Calculated properties

C3CuN3Zn [Ima2, no. 46] by r2SCAN -> static k value 3
Li11BiO8 [C2/m] by r2SCAN -> volumetric mass density 3.81 g/cm3, decomposition energy (negative if stable) 11 meV atom⁻¹, cohesive energy (E_coh) 3.98 eV/atom
CaSc2O4 (calcium scandate) [Pnma, no. 62] by HSE06 -> calculated minimum direct band gap 5.25 eV, volumetric mass density 3.92 g/cm3 [lab value: density = 3.89 g/cm³]
Th3Ru [Cmcm], wavelength: 633, thickness: 10 by PBEsol -> average C_abs/V of a small sphere in water (λ = 400–700 nm) 11.1 μm² per μm³, average C_abs/V of a small sphere in water (λ = 700–1350 nm) 2.5 μm² per μm³, ⟨ε2^inter⟩ (λ = 800–2500 nm) 84.9
AuBrCs2O2 [Cmcm, no. 63] by r2SCAN+rVV10 -> ΔEf -1.3 eV/atom
zinc-blende aluminum arsenide by MS2 -> directional harmonic mean hole mass ⟨1/mh*⟩⁻¹ 0.285 m0
Li4O8V3 [R-3m, no. 166] by r2SCAN+U -> volumetric mass density 3.79 g/cm3, decomposition energy (negative if stable) 122 meV atom⁻¹
Ge3Si2Sn [P3m1, no. 156], +2% biaxial strain in the (0001) plane by GFN1-xTB (tight binding) -> volume 25 Å³/atom
AlRe3 [Pm-3n, no. 223] by PBE -> volumetric mass density 16.41 g/cm3, decomposition energy (negative if stable) 236 meV atom⁻¹, cohesive energy (E_coh) 6.69 eV/atom, DOS at EF 0.66 per eV per atom
GaLi2Mg [F-43m, no. 216] by r2SCAN -> optical transmission window width above the lowest-energy plasmon 0.24 eV, width of the hyperbolic energy window 0.00 eV, C* (CIE L*C*h) 31, CIE L* 70, CIELAB a* -14, CIELAB yellow-blue coordinate b* -28
WMoO6 [Pc] by r2SCAN+U -> shear elastic modulus 41.7 GPa, modulus of elasticity in tension 95 GPa
CsNaO [R-3m, no. 166] by rev-vdW-DF2 -> magnetic moment per atom 0.0 μB/atom
NaPbP2Se6 [R3] by r2SCAN -> volumetric mass density 4.60 g/cm3, cohesive energy (E_coh) 3.01 eV/atom, DOS at EF 0.415 per eV per atom
LiMnO2 (lithium manganese(III) oxide) [R-3m, no. 166] by PBE -> volumetric mass density 4.64 g/cm3, decomposition energy (negative if stable) 65 meV atom⁻¹, cohesive energy (E_coh) 4.74 eV/atom, DOS at EF 0.30 per eV per atom [lab value: LiMnO2 (orthorhombic, Pmmn): density = 4.2 g/cm³]
BiHgK2 [I4/mmm, no. 139] by r2SCAN -> volume 35 Å³/atom
BrF3Rb4 [Pm-3m, no. 221] by PBEsol -> average high-frequency dielectric constant 2.209, long-wavelength refractive index n∞ averaged over polarisation directions 1.486, optical birefringence (extraordinary minus ordinary) 0.000
AgMo [Pmma, no. 51] by PBE -> lowest zone-centre optic mode frequency (negative when imaginary) -114.7 cm-1
Pt7Al [P4/mmm] by r2SCAN -> volumetric mass density 19.24 g/cm3, decomposition energy (negative if stable) 27 meV atom⁻¹, cohesive energy (E_coh) 5.77 eV/atom, DOS at EF 1.03 per eV per atom
KBa3Sn3Cl13 [R3] by r2SCAN -> volumetric mass density 3.18 g/cm3, decomposition energy (negative if stable) 37 meV atom⁻¹, cohesive energy (E_coh) 3.72 eV/atom
FeSi-type AlPt, at 6 GPa by PW91 -> volume 14 Å³/atom
CaMgO6Sn2 [R3, no. 146], carriers: electrons by PBEsol, with HSE06's band energies -> μn from full matrix elements, maximum over axes 220 cm²/(V s), ab-plane electron mobility μe for tetragonal, trigonal or hexagonal symmetry 220 cm²/(V s), c-axis electron mobility (tetragonal, trigonal or hexagonal) 160 cm²/(V s), μ(m*_DOS/m0)^(3/2) for electrons 39 cm²/(V s), τm (electrons) 39 fs, thermopower magnitude at an electron density of 10¹⁸ cm⁻³ from the same model 310 μV/K
Pt/Pd(111) slab with an applied strain of −2% by RPBE -> minimum site-exchange energy with the second layer 0.00 eV, OH adsorption energy relative to the scaling line 0.25 eV
C6N6OsTh [P312, no. 149] by r2SCAN, of the electrons alone, at long wavelengths -> optical anisotropy Δn 0.124, refractive index (RI) 1.847
LiLuF4 [I41/a] by r2SCAN -> volumetric mass density 6.20 g/cm3, decomposition energy (negative if stable) -21 meV atom⁻¹, cohesive energy (E_coh) 5.55 eV/atom [lab value: density = 6.186 g/cm³ (scheelite, 300 K)]
Br3HS3Zr2 [Cm, no. 8] by r2SCAN+rVV10 -> volumetric mass density 3.82 g/cm3, decomposition energy (negative if stable) 50 meV atom⁻¹, cohesive energy (E_coh) 4.50 eV/atom
BGaP2 [P3m1, no. 156] by PBEsol -> volumetric mass density 3.800 g/cm3, average nearest-neighbour interatomic distance 2.074 Å, unit-cell edge length a 3.489 Å, c-axis length 5.906 Å, mean bond length between the B site and its 4 nearest neighbours 2.071 Å
B3CCeN3 [P-62c, no. 190] by PBE -> volume 9 Å³/atom
HgSSe2Zn2 [I-4m2, no. 119] by PBEsol -> effective mass of electrons 0.05 m0
AsK2P2 [Fmmm, no. 69] by HSE06 -> calculated minimum direct band gap 1.15 eV
1T-palladium ditelluride by WC -> volume 25 Å³/atom [lab value: volume = 23.90 Å³/atom (113 K, diffraction)]
halite (table salt), +1.6% uniaxial strain along [110] by GLLB-SC -> calculated Eg (direct) 9.437 eV [lab value: unstrained NaCl (Fm-3m): band gap = 8.97 eV]
Cs2HgCl4 (cesium tetrachloromercurate) [Ama2, no. 40] by r2SCAN+rVV10 -> calculated minimum direct band gap 3.51 eV